Simulation summary

Q: What does DFT (r2SCAN) give for Li₂Hg₈In₃ (No. 65)?
A: The volume is 24.5 Å³ per atom.

Q: What does DFT (r2SCAN) give for V₆TeSe (No. 143)?
A: The volume is 13.8 Å³ per atom.

Q: What does revPBE0+SOC give for BeCuGaS3 (Cm)?
A: The volume is 17.6 Å³ per atom.

Q: What does r2SCAN+rVV10 give for C₂₀H₂₆N₄O₆ (No. 2)?
A: The volume is 8.5 Å³ per atom.

Task: estimate the HSEsol result for TiIr (No. 123) (-0.8% axial strain in the [110] direction).
Answer: volume 14.4 Å³ per atom
Measurements on unstrained TiIr (P4/mmm) find a volume of 15.21 Å³/atom (diffraction).

Q: What does PBEsol+D3(BJ) give for Ba₂HfSe₄ (No. 139)?
A: The volume is 29.1 Å³ per atom.

Task: estimate the DFT (r2SCAN) result for Y2GaSi2 (C2/m).
Answer: volume 20.6 Å³ per atom

Task: estimate the DFT (r2SCAN) result for ScMgAu₄Zn₂ (No. 166).
Answer: volume 16.9 Å³ per atom

Task: estimate the SOGGA result for MgLa₂N₂ (No. 139).
Answer: volume 18.7 Å³ per atom

Q: What does r2SCAN+U give for NiCo3O8 (Cmc21)?
A: The volume is 9.4 Å³ per atom.

Task: estimate the r2SCAN+rVV10 result for Sr₂SI₂ (No. 166).
Answer: volume 36.8 Å³ per atom

Q: What does DFT (r2SCAN) give for KAc₂RuO₅ (No. 127)?
A: The volume is 17.2 Å³ per atom.

Q: What does r2SCAN+U give for BaCu₃V₂O₈(OH)₂ (No. 2)?
A: The volume is 11.7 Å³ per atom.
Measurements on BaCu3V2O8(OH)2 (C2/m) find a volume of 11.64 Å³/atom (diffraction).

Q: What does DFT (r2SCAN) give for Lu₇Pt₁₆Cu₈Al (No. 123)?
A: The volume is 15.8 Å³ per atom.

Q: What does DFT (PBEsol) give for CoPd₃ (No. 139)?
A: The volume is 13.7 Å³ per atom.

Task: estimate the r2SCAN+rVV10 result for InSe2 (C2/m).
Answer: volume 26.1 Å³ per atom